First-principles data

As measured, unstrained C2H8ClN5O (P-1) has a volume of 9.67 Å³/atom (120 K, diffraction). Within rVV10, C2H8ClN5O (P-1) (-4.5% uniaxial strain along [001]) (remark: doubtful: the cell isn't fully relaxed) is found to have a V/N of 9.4 A^3/atom.
Within r2SCAN+rVV10, BaCa3Au6Cu2 (R3m, no. 160) is found to have a V/N of 20.7 A^3/atom.
BaPdAgSb2 (P4/nmm, no. 129) was studied in r2SCAN+rVV10, where its V/N equals 25.3 A^3/atom.
SrRh5Sb3 (Cmcm, no. 63) was studied in r2SCAN, where its V/N equals 20.1 A^3/atom.
When PuRu (Pm-3m) is measured, the volume is 19.03 Å³/atom (diffraction). Within r2SCAN, CsCl-type PuRu (Pm-3m) is found to have a V/N of 19.6 A^3/atom.
La2Ir4CuSb3 (P-4m2, no. 115) was studied in r2SCAN, where its V/N equals 20.7 A^3/atom.
In the lab, Fe2(C2O4)(HPO4)2·4H2O (P21/c) shows a volume of 9.59 Å³/atom (120 K, diffraction). Fe2(C2O4)(HPO4)2·4H2O (P2_1/c, no. 14) was studied in r2SCAN+U+rVV10, where its V/N equals 9.4 A^3/atom.
Within r2SCAN+rVV10, NbMoSe4 (Pmmn) is found to have a V/N of 21.5 A^3/atom.
Within r2SCAN, BaCo6Ga12 (R-3m, no. 166) is found to have a V/N of 15.5 A^3/atom.
When Cs2Pt3S4 (Fmmm) is measured, the volume is 26.22 Å³/atom (diffraction). Within r2SCAN+rVV10, Cs2Pt3S4 (Fmmm, no. 69) is found to have a V/N of 26.2 A^3/atom.
TaNbO2Br4I2 (Cm, no. 8) was studied in SevenNet-l3i5+D3(BJ) (machine-learned potential), where its V/N equals 27.4 A^3/atom.
Within r2SCAN, TlGeRuO6 (P312, no. 149) is found to have a V/N of 11.6 A^3/atom.
La3Ni3Bi (P6_3/m, no. 176) was studied in r2SCAN, where its V/N equals 24.8 A^3/atom.
In the lab, unstrained SrSnO3 (Pnma) shows a volume of 13.13 Å³/atom (diffraction). Within PBEsol, tetragonal SrSnO3 (I4/mcm, no. 140) (-3.6% uniaxial strain along [110]) is found to have a V/N of 13.0 A^3/atom.
Zn6S3Se2Te (P3m1, no. 156) was studied in LDA, where its V/N equals 21.1 A^3/atom.
Pt4Cu5Al (P-1, no. 2) was studied in r2SCAN, where its V/N equals 13.2 A^3/atom.